{"compound": "Rh5IrPt4", "space_group": "P4/mmm", "method": "DFT-r2SCAN", "bulk modulus [GPa]": 274}
{"compound": "PtSnO4", "space_group": "P2/m", "method": "DFT-r2SCAN", "bulk modulus [GPa]": 214}
{"compound": "Pd4Ga3", "space_group": "No. 148", "method": "DFT-r2SCAN", "bulk modulus [GPa]": 150}
{"compound": "AgSbSe2 (silver antimony selenide)", "space_group": "No. 15", "method": "DFT-r2SCAN", "bulk modulus [GPa]": 37}
{"compound": "Ru2MoGa", "space_group": "No. 225", "method": "DFT-r2SCAN", "bulk modulus [GPa]": 261}
{"compound": "Li2CdIn", "space_group": "No. 225", "method": "DFT-PBEsol", "bulk modulus [GPa]": 37}
{"compound": "ThSiSe", "space_group": "I4/mmm", "method": "r2SCAN+rVV10", "bulk modulus [GPa]": 99}
{"compound": "Ti2Co7", "space_group": "Fmmm", "method": "DFT-r2SCAN", "bulk modulus [GPa]": 179}
{"compound": "Y2NiCu", "space_group": "No. 38", "method": "DFT-r2SCAN", "bulk modulus [GPa]": 76}
{"compound": "Sr2MnPdO6", "space_group": "No. 148", "method": "r2SCAN+U", "bulk modulus [GPa]": 165}
{"compound": "La3P2", "space_group": "No. 164", "method": "r2SCAN+rVV10", "bulk modulus [GPa]": 45}
{"compound": "Hf2V3Co", "space_group": "No. 166", "method": "DFT-r2SCAN", "bulk modulus [GPa]": 175}
{"compound": "Y2Cu2O2(OH)SeS", "space_group": "No. 160", "method": "r2SCAN+D4", "bulk modulus [GPa]": 83}
{"compound": "CsY3Hf2Zr2N8", "space_group": "R-3m", "method": "r2SCAN+rVV10", "bulk modulus [GPa]": 175}
{"compound": "Ca3Ir4Sn4", "space_group": "No. 217", "method": "DFT-r2SCAN", "bulk modulus [GPa]": 111}
{"compound": "InAl3AsSb3", "space_group": "R3m", "method": "DFT-HSE06", "bulk modulus [GPa]": 57}
{"compound": "SrPd2InGe", "space_group": "P4/nmm", "method": "DFT-r2SCAN", "bulk modulus [GPa]": 85}
{"compound": "V4Mo4Cr", "space_group": "No. 139", "method": "DFT-r2SCAN", "bulk modulus [GPa]": 211}
{"compound": "(NH4)2Nd2(CO3)(C2O4)3·2H2O", "space_group": "P-1", "method": "r2SCAN+rVV10", "bulk modulus [GPa]": 39}
{"compound": "Ag2CrO4", "space_group": "Fddd", "method": "DFT-r2SCAN", "bulk modulus [GPa]": 64, "measured": "Ag2CrO4 (Pnma): bulk modulus 52 GPa (powder, 295 K, X-ray diffraction in a diamond-anvil cell to 3.5 GPa)"}
{"compound": "Pt2AuB", "space_group": "No. 166", "method": "DFT-r2SCAN", "bulk modulus [GPa]": 194}
{"compound": "ordered ScAs0.25P0.75", "space_group": "No. 65", "method": "DFT-r2SCAN", "bulk modulus [GPa]": 100}
{"compound": "SrCr2VO6", "space_group": "No. 36", "method": "r2SCAN+U", "bulk modulus [GPa]": 112}
{"compound": "MnAlSn", "space_group": "No. 129", "method": "DFT-r2SCAN", "bulk modulus [GPa]": 69}